Calculated properties

NaCuO2 (C2/m) | r2SCAN+U | K_0 73 GPa
CeCo2P2 (I4/mmm) | r2SCAN | K_0 138 GPa
TaCoSi (Cmcm) | PBEsol | K_0 250 GPa
La2ScO3 (Immm) | PBEsol | K_0 132 GPa
HfNb3 (Immm) | r2SCAN | K_0 151 GPa
AlVO4 (P-1) | r2SCAN+rVV10 | K_0 119 GPa
spinel Sn3N4 (Fd-3m), on the r2SCAN structure | AFQMC, under hydrostatic pressure (remark: in a supercell of 14 atoms, carried to the infinite crystal by the RPA) | K_0 212 GPa [measured: bulk modulus = 149 GPa (γ, spinel, equation of state)]
SbAs3 (R-3m) | r2SCAN+rVV10 | K_0 39 GPa
DyCr4Al8 (I4/mmm) | LDA | K_0 137 GPa
TaPd2Au6 (C2/m) | r2SCAN | K_0 167 GPa
AgAu(CN)4 (P2/c) | r2SCAN | K_0 21 GPa
LaZn3Al (I4mm) | r2SCAN | K_0 76 GPa
Sc2Pt3Zn2 (C2/m) | r2SCAN | K_0 120 GPa
gray tin (Sn) | optB86b-vdW | K_0 39 GPa [measured: bulk modulus = 43 GPa (diamond cubic (alpha))]
Bi2HfO4Se (P21/c) | r2SCAN+rVV10 | K_0 118 GPa
Ba2LaTe3 (P-3m1) | r2SCAN+rVV10 | K_0 41 GPa
Nb2CoIr9 (P4/mmm) | r2SCAN | K_0 327 GPa
Sr2CrSbO6 (C2/m) | r2SCAN+U | K_0 171 GPa
DyRbSe2 (R-3m) | MACE-MPA-0 (machine-learned potential) | K_0 35 GPa
PBr5 (Pbcm) | r2SCAN+rVV10 | K_0 10 GPa
Hf6MnAl2 (P-62m) | r2SCAN | K_0 105 GPa
Ti3WCo2 (P4/mmm) | EAM (force field) | K_0 152 GPa
TiRuGe (P-62m) | r2SCAN | K_0 201 GPa
RhSn2 (Cmce) | r2SCAN+rVV10 | K_0 122 GPa
NbAgNi4 (F-43m) | PBEsol | K_0 221 GPa
Mg3Pd(OH)6Cl2 (C2/m) | r2SCAN+rVV10 | K_0 44 GPa
La4YAs5 (I4/m) | r2SCAN+rVV10 | K_0 74 GPa
Sr2IrZn (R3m) | MACE-MPA-0 (machine-learned potential) | K_0 25 GPa
Ti2NbSn (Cmcm) | r2SCAN | K_0 137 GPa
CaGeTe2 (Pm) | r2SCAN+rVV10 | K_0 35 GPa
WSi2N4 (P-6m2) | r2SCAN | K_0 105 GPa
Ba2Mg3Ag (R-3m) | r2SCAN | K_0 25 GPa